[GFN1-xTB (tight binding)] MoS₂ (molybdenum disulphide), freestanding sheet, uniaxial strain ε_xx = +1.5%, x ∥ shortest lattice vector: lowest zone-centre optic mode frequency (negative when imaginary) = 237.1 cm^-1
[HSE06@PBE] 4H-silicon carbide(101̄0) surface, H-passivated thin film, t = 8.1 Å: calculated band gap = 3.77 eV; vs measured: bulk SiC (4H, P63mc): band gap 3.3 eV (approximate)
[r²SCAN, with polar phonons by Feynman's polaron] Zn₂BrF₃ (space group P2₁): Fröhlich polaron mass for electrons = 0.973 m₀
[AM05] zinc-blende ZnSe (space group F-43m): conduction-band effective mass = 0.10 m₀; vs measured: electron mass 0.14 m_e (zincblende, 300 K)
[DD-r²SCANH with spin-orbit coupling] ordered In₀.₅Al₀.₅N (space group I4̄2d): difference between the lowest direct and fundamental band gaps (E_dir − E_g) in DD-r2SCANH = 0.00 eV
[r²SCAN+U] VMoF₆ (space group P312): largest local moment = 1.77 μB, magnetisation μ_0M = 0.58 T, energy of the lowest non-ferromagnetic order relative to the ferromagnetic state = 1.2 meV per magnetic atom
[GGA-PBEsol] 3R-silver indium oxide, +4.5% (0001) biaxial strain: cell length a = 3.422 angstrom, length of lattice vector c = 18.36 angstrom, D_calc = 6.815 g/cm3, ⟨d_NN⟩ = 2.098 angstrom, minimum distance from O to its nearest neighbors = 2.060 angstrom, maximum first-shell O–neighbour separation r_max = 2.214 angstrom; vs measured: unstrained AgInO2 (3-layer polytype, R-3m): a = 3.276, c = 18.875 Å (powder X-ray diffraction)
[r²SCAN] TiNb₃Al₂C₂ (space group P3m1), N substituting for C (next to 6 Nb), sublattice concentration 1/8: density of states within about 0.4 eV of the Fermi energy = 0.356 states/eV per atom